MgHg<sub>2</sub>Zn<sub>3</sub>Te<sub>6</sub> [P3m1], (10-10) in-plane biaxial strain of -1.2%; DFT-HSE06; theoretical direct gap E<sub>g</sub>,dir 1.148 eV; harmonic average of the effective mass of holes over crystal directions 0.253 m_0; total energy per atom referenced to zero strain 2.307 meV per atom; average in-plane stress (tensile positive) -0.921 GPa
HgCdSeTe [P-4m2], using the HgZnSeTe cell parameters; DFT-HSE06; theoretical direct gap E<sub>g</sub>,dir 0.764 eV
GaAlBAs<sub>3</sub> [Cm], using the GaAlBP<sub>3</sub> cell parameters; r²SCAN+D3(BJ); theoretical direct gap E<sub>g</sub>,dir 1.179 eV
ScInN2 [P-3m1]; PBEsol0; theoretical direct gap E<sub>g</sub>,dir 2.873 eV
K<sub>2</sub>PoI<sub>6</sub> [I4/m]; PBEsol0; theoretical direct gap E<sub>g</sub>,dir 3.252 eV
Ca2LaNbO6 [R3], +1% biaxial strain in the (0001) plane; r²SCAN+rVV10; theoretical direct gap E<sub>g</sub>,dir 4.283 eV
MgHg2ZnTe4 [P-4m2]; EV93; theoretical direct gap E<sub>g</sub>,dir 0.788 eV
SrSc<sub>2</sub>S<sub>3</sub>O [Cmc2<sub>1</sub>], (001) in-plane biaxial strain of +1.5%; vdW-DF2; theoretical direct gap E<sub>g</sub>,dir 1.333 eV
ScBiO<sub>4</sub> [Cmmm], (010) in-plane biaxial strain of -0.5%; DFT (LDA); theoretical direct gap E<sub>g</sub>,dir 0.414 eV
In2Te3 [Fmm2]; HSE06+D3(BJ); theoretical direct gap E<sub>g</sub>,dir 0.814 eV [lab value: In2Te3 (F-43m): smallest direct gap 1.14 eV (298 K)]
AuCu<sub>2</sub>PS<sub>4</sub> [I-42m]; optPBE-vdW; theoretical direct gap E<sub>g</sub>,dir 0.622 eV
NaLiB2C2 [P-6m2], +1% uniaxial strain along [0001]; MS2; theoretical direct gap E<sub>g</sub>,dir 1.285 eV
ZnTiO<sub>3</sub> [P-1], (001) in-plane biaxial strain of +2%; DFT-r2SCAN; theoretical direct gap E<sub>g</sub>,dir 3.700 eV [lab value: unstrained ZnTiO3 (R-3): band gap 3.1 eV]
β-Li<sub>3</sub>Sb, (001) in-plane biaxial strain of +3%; GW (G₀W₀@PBE); theoretical direct gap E<sub>g</sub>,dir 2.991 eV [lab value: Li3Sb (Fm-3m): smallest direct gap 3.1 eV (film, optical)]
Ru3As7P5 [P1], +2% uniaxial strain along [010]; PBE0; theoretical direct gap E<sub>g</sub>,dir 2.386 eV
C<sub>10</sub>H<sub>6</sub>S<sub>2</sub> [P-1], under 0.5 GPa pressure; r²SCANh; theoretical direct gap E<sub>g</sub>,dir 3.276 eV
Mg<sub>2</sub>Hg<sub>2</sub>ZnSe<sub>5</sub> [Imm2]; DFT-HSE06; theoretical direct gap E<sub>g</sub>,dir 1.607 eV
CaHOF [R3m]; DFT-HSE06; theoretical direct gap E<sub>g</sub>,dir 6.758 eV
HgAl<sub>2</sub>Se<sub>4</sub> [P-42m]; DFT-HSE06; theoretical direct gap E<sub>g</sub>,dir 1.988 eV
WAlO<sub>4</sub> [C2/m], (001) in-plane biaxial strain of -1.2%; DFT-HSE06; theoretical direct gap E<sub>g</sub>,dir 2.392 eV; total energy per atom referenced to zero strain 4.240 meV per atom; average in-plane stress (tensile positive) -5.473 GPa
LaBiAl<sub>2</sub>O<sub>6</sub> [P4/mmm], using the LaLuAl<sub>2</sub>O<sub>6</sub> cell parameters; AM05; theoretical direct gap E<sub>g</sub>,dir 3.360 eV
Pt<sub>4</sub>Cu<sub>2</sub>Se<sub>3</sub>S<sub>3</sub> [P3m1]; HSE03 (remark: doubtful); theoretical direct gap E<sub>g</sub>,dir 0.685 eV
Sn2Ge3SeTe4 [R3m], -2.4% biaxial strain in the (11-20) plane; rev-vdW-DF2; theoretical direct gap E<sub>g</sub>,dir 0.418 eV
α-PbO, [001] axis strained uniaxially by -1.5%; r²SCAN+rVV10; theoretical direct gap E<sub>g</sub>,dir 2.568 eV [lab value: unstrained PbO (P4/nmm): smallest direct gap 2.84 eV (300 K, optical absorption)]